First-principles data

Compound  Symmetry  System  Functional  Result  experiment
Ti4Co3Ir intermetallic  No. 166  -  r²SCAN  site moments (Ir) 0.16 μB  -
Mg6SiO8  No. 225  temp. 300 K  r²SCAN  median free path (heat carriers) 42 nm; median speed (heat carriers) 5.6 km/s; median lifetime (heat carriers) 7.2 ps  -
(100) KTi2H2F11 surface  No. 2  top layer 2 F, then F, from the bulk band edges  HSE06  surface electron affinity 4.67 eV  -
SrSiN2  No. 64  -  MS-PBEl  volume 14.1 Å³/atom  SrSiN2 (P21/c): volume 13.81 Å³/atom (diffraction)